formula & space group & system & theory & remark & result & measured \\
\hline
Ti9S10 & P-6m2 & - & PBE & - & decomposition energy ΔEd (compound minus competing phases) 53 meV per atom; atomisation energy per atom 5.55 eV atom⁻¹; N(EF) 0.40 per eV per atom & - \\
FeTiO3 & P-1 & - & r2SCAN+U & - & volume 10.6 A^3/atom & FeTiO3 (R-3): volume = 10.53 Å³/atom (diffraction) \\
NaTiH5 & P4/n & - & PBE & - & D_calc 2.23 g/cm^3; decomposition energy ΔEd (compound minus competing phases) 42 meV per atom; atomisation energy per atom 2.76 eV atom⁻¹ & - \\
NiAs-type titanium arsenide & - & - & PBEsol & - & DOS near EF (about ±0.2 eV) 0.818 states/eV per atom; polarization-averaged intraband plasma energy 3.433 eV; bare in-plane plasma frequency ωp,ab 3.004 eV; Drude plasma frequency for light polarized along c 4.161 eV; orientation-averaged ρλ product 13.11 10⁻¹⁶ Ω m²; ρλ perpendicular to the c-axis 17.01 10⁻¹⁶ Ω m² & - \\
LiHoS2 & R-3m & - & r2SCAN+rVV10 & 4f moments left out & total magnetic moment per atom 0.00 μB/atom & - \\
KLi2Pd3 & P6/mmm & - & r²SCAN & - & ΔHf -0.23 eV atom⁻¹ & - \\
Zr2SeTe3 & P-3m1 & P-3m1-ordered, unlike-pair fraction 20% & PBE+D3(BJ) & - & D_calc 6.371 g/cm^3; mean nearest-neighbour (NN) spacing 2.834 angstrom; unit cell dimension a 3.819 angstrom; length of lattice vector c 26.59 angstrom & - \\
ScZrTiAl3 & R-3m & - & r²SCAN & - & ΔHf -0.49 eV atom⁻¹ & - \\
Co2ZrSi2 & I4/mmm & at 15 gigapascals & PET-OMAD-S (machine-learned potential) & - & stiffness matrix element C44 141.0 GPa; ν_VRH 0.279; isotropic aggregate VP 7.654 km s⁻¹; transverse elastic wave velocity in the polycrystal 4.238 km s⁻¹; θD from elastic constants 609.7 K & - \\
MoSSe & Cm & sheet, 1 layer & PBE+D3(BJ) & - & cleavage energy 0.54 J/m^2 & - \\
suolunite (Ca2Si2O5(OH)2·H2O) & Fdd2 & - & HSE06 & - & calculated smallest valence-to-conduction band separation at the same k-point 7.07 eV & - \\
Ti3MoC2Se2 & P3m1 & - & PBE & - & ΔHf -0.83 eV atom⁻¹ & - \\
NaLiTe & P4/nmm & - & PBEsol & doubtful & me* 0.20 m₀ & - \\
GeSbAsTe & R3m & - & vdW-DF3-opt2 & - & total magnetic moment per atom 0.00 μB/atom & - \\
SrBe3O4 & P-62c & - & HSE06 & - & calculated VBM–CBM gap 5.75 eV & - \\
Pb4Sn2Nb2O13 & Imm2 & - & revTPSS & - & directional harmonic mean hole mass ⟨1/mh*⟩⁻¹ 1.133 m₀ & - \\
cubic Laves phase ScAl2 & - & - & PBEsol & - & total magnetic moment per atom 0.00 μB/atom & - \\
lanthanum lutetium oxide & R3c & - & r2SCAN with spin-orbit coupling & - & spin-orbit split-off energy ΔSO (r2SCAN) 0.119 eV; spin splitting at the top of the valence band with the r2SCAN meta-GGA 119 meV; valence-band-edge Rashba constant calculated with r²SCAN 0.58 eV Å; single-axis spin fraction at the valence band edge in r²SCAN 100 %; overall proportion of VBM spin polarization along one axis from r2SCAN 72 % & - \\
LuScS2 & I4_1/amd & - & linear response in PBEsol & - & dimensionless e-ph coupling constant 0.84 & - \\
Lu3MnPd8Sn4 & Pm-3m & - & r²SCAN & - & ΔHf -0.79 eV atom⁻¹ & - \\
SrMgSnTe4 & I222 & - & r2SCAN+rVV10 & - & D_calc 5.01 g/cm^3; decomposition energy ΔEd (compound minus competing phases) 54 meV per atom; atomisation energy per atom 3.38 eV atom⁻¹ & - \\
Na3La2Th & P-3m1 & face: (0 0 1) & r²SCAN & - & A({0001})/A_total from the Wulff construction 49 % & - \\
calcium hydroxychloride & P6_3mc & - & vdW-DF-cx & - & ΔHf -2.25 eV atom⁻¹ & - \\
zinc-blende CdS & F-43m & -3.6% biaxial strain in the (001) plane & revTPSS & - & directional harmonic mean hole mass ⟨1/mh*⟩⁻¹ 0.300 m₀; strain energy per atom 9.779 meV per atom; average in-plane stress (σxx + σyy)/2 (tensile > 0) -1.666 GPa & unstrained CdS (wurtzite, P63mc): hole mass = 0.8 m_e \\